First-principles data

HfNYZr2 in P4/mmm
functional: HSE06
N(E) within ~0.2 eV of E_F: 0.807 states/eV per atom

CaFSbZn in P4/nmm
functional: HSE06 + SOC
intrinsic thermopower at 600 K: -192 μV K⁻¹
intrinsic thermopower at 900 K: -98 μV K⁻¹

CsI3Na2 in P-3m1
functional: LDA
lowest Γ-point phonon frequency excluding acoustic modes (imaginary reported as negative): 46.46 cm-1

C3Hf3NaS2Ta(0001) slab in R3m
functional: the study of adsorption in HSE06+D4 (starting from r²SCAN's structures)
remark: on one of two sides that nearly tie
E_ads(O) from HSE06+D4: 1.64 eV

CsRb3K2Sb2 in P3m1
functional: r²SCAN+rVV10 shifted to the HSE06 gap
calculated absorption onset relative to the band gap: 0.28 eV
E_onset (direct absorption, α = 10/μm): 1.87 eV
direct absorption coefficient at 589 nm: 31 per μm
η_max of an ideal 0.5 μm thick solar cell (direct transitions only): 21.5 %

Mo5Nb2W5 in C2/m
functional: r2SCAN
Nb 4d projected DOS at the Fermi level (states/eV per Nb atom): 0.37
W 5d projected DOS at the Fermi level (states/eV per W atom): 0.34
Mo 4d projected DOS at the Fermi level (states/eV per Mo atom): 0.37

Au5Y in P6/mmm
functional: PBEsol
lowest Γ-point phonon frequency excluding acoustic modes (imaginary reported as negative): -41.69 cm-1

CdMg2Se2Te(110) slab in Cmc21
functional: r²SCAN+rVV10
surface energy: 0.5 J/m²

Mg3O4Zn in C2/m, substitutional Li on the Mg site (Li_Mg)
functional: r²SCAN, against HSE06's band edges
dopant acceptor ionization energy E_A − E_V: 0.39 eV
deepest defect level measured from the nearest band edge: 0.39 eV

Ag6Au2Se3S in C2
functional: HSE06
calculated bandgap energy: 0.9 eV

LaLi3Sb2 in P-3m1
functional: r2SCAN
magnitude of the Sb quadrupole coupling constant: 17.1 MHz
Sb NQR frequency ν_NQR (highest line): 5.12 MHz

4H-SZn, substitutional Li on the Zn site (Li_Zn), Wyck. 2b, frac. coords. 1/3 2/3 0.25
functional: DD-RSH-CAM
remark: further charges may be stable
trap level E_t − E_v (+1/−1): 0.56 eV
trap depth E_c − E_t (+1/−1): 3.57 eV

Al2Si2Y in P-3m1
functional: r2SCAN
mean atomic volume: 20 A^3/atom
lab value: volume = 20.06 Å³/atom (diffraction)

Cu2MnNa2S4 in C2/m
functional: r2SCAN
Cu 3d projected DOS at the Fermi level (states/eV per Cu atom): 0.66
Mn 3d projected DOS at the Fermi level (states/eV per Mn atom): 0.17
S 3p projected DOS at the Fermi level (states/eV per S atom): 0.59

walstromite (BaCa2O9Si3), (001)-oriented surface, outermost layer O, subsurface 2 O, from the bulk band edges
functional: HSE06
surface electron affinity: 0.1 eV

BaCu8O24Sr15 in C2
functional: r²SCAN+U
bulk elastic modulus: 107 GPa

HfMo2O5 in Pm-3n
functional: r2SCAN
mean atomic volume: 12 A^3/atom

Ge3Nb5 in I4/mcm
functional: PBE
formation energy from the elements: -0.5 eV atom⁻¹

MoO6Sc2 in P42/mnm
functional: r2SCAN
conduction-band Fröhlich electron–phonon coupling constant: 3.94
polaron binding energy E_pol (electron): 331 meV
effective mass of the electron polaron: 9.1 m0
Fröhlich coupling constant α for holes: 3.12
hole polaron binding energy: 261 meV
hole effective mass including the polaron correction: 4.2 m0

Fe2Zn in I4/mmm
functional: r2SCAN
magnetization: 1.62 T
spin polarization of the density of states at the Fermi level: -48 %

Ca2O9Sr6Y in P-3m1
functional: r²SCAN+rVV10
formation energy from the elements: -3.1 eV atom⁻¹

Bi(01-12)/RuSb2(110) interface
functional: r²SCAN+rVV10
remark: this method failed a lab check: work of separation
work of interfacial separation: 0.617 J/m²

AsAuCa in P63/mmc
functional: r2SCAN
arithmetic mean of the phonon frequencies: 121 cm-1
Debye temperature from the mean phonon frequency: 232 K
largest gap in the vibrational density of states (VDOS): 25 cm-1
ZPVE: 22.5 meV/atom
specific heat at constant volume at 298 K: 0.232 J/g·K

CuIrMg2O6 in P1
functional: r2SCAN
conduction-band density-of-states effective mass: 6.2 m0
CB effective density of states at room temperature: 3.9e+20 per cm³
energy offset of the next same-spin conduction band: 0.10 eV
hole effective mass: 3.9 m0
effective hole mass for density of states calculations: 5.1 m0
valence band effective density of states N_v at room temperature: 2.9e+20 per cm³

Cu5O8Zn in F-43m
functional: r²SCAN shifted to the HSE06 gap
direct absorption coefficient at 589 nm: 0.00 per μm
η_max of an ideal 0.5 μm thick solar cell (direct transitions only): 15.7 %

UPtIn in P-62m
functional: r2SCAN
U 6d projected DOS at the Fermi level (states/eV per U atom): 0.38
U 5f projected DOS at the Fermi level (states/eV per U atom): 1.21
Pt 5d projected DOS at the Fermi level (states/eV per Pt atom): 0.12
In 5s projected DOS at the Fermi level (states/eV per In atom): 0.020
In 5p projected DOS at the Fermi level (states/eV per In atom): 0.30

CeLaNa2O12Ti4 in C2
functional: r²SCAN+U
formation energy from the elements: -3.3 eV atom⁻¹

IrLiNbTl in F-43m
functional: HSE06
m_e*: 0.40 m0

Hg2GeSiP4 in I-4, at 600 K
functional: r2SCAN
frequency ω at which the normalized cumulative κ_L of 100 nm grains reaches 50%: 43 cm-1
frequency ω at which the normalized cumulative κ_L of 100 nm grains reaches 90%: 144 cm-1

Cu2La2Rh in C2/m
functional: r2SCAN
avg. Bader charge (La): 1.35 e
avg. Bader charge (Rh): -1.24 e
avg. Bader charge (Cu): -0.73 e

CsInGe in P4/nmm
functional: r2SCAN
avg. Bader charge (Cs): 0.66 e
avg. Bader charge (In): 0.24 e
avg. Bader charge (Ge): -0.90 e

SrZn2Sn2 in P21/m, (100) surface, ending in Sn over SrZnSn
functional: r2SCAN
electron work function: 3.8 eV